According to r²SCAN, the sodium bismuth titanium oxide NaBiTi2O6 [Fm-3m] has a density of 6.11 g/cm³ and a cohesive energy of 5.53 eV/atom. Experimentally, Na0.5Bi0.5TiO3 (alloy, rhombohedral perovskite, R3c) has a density of 6.01 g/cm³ (ceramic, X-ray density, powder XRD Rietveld).
According to HSE06@PBE, NaHF2 [I4/mcm] has a calculated band gap of 9.2 eV.
According to r²SCAN, TiTaMoB6 [P-6m2] has a density of 8.20 g/cm³, a cohesive energy of 6.87 eV/atom and a states at Fermi level of 0.37 per eV per atom.
At the GGA-PBEsol level, α-CaF2 (at a pressure of 16 GPa) (remark: without LO-TO splitting) shows a highest zone-center phonon frequency of 395 cm⁻¹. Measurements on CaF2 (fluorite, Fm-3m) at ambient pressure find a highest zone-centre phonon of 320 cm⁻¹ (Raman spectroscopy).